Calculated properties

According to PBEsol ΔSCF, scaled to measurement, Ba$_{4}$Zr$_{3}$O$_{10}$ (I4/mmm, #139) has an est. first 4f-to-5d transition energy of Ce(III) in absorption of 3.71 eV.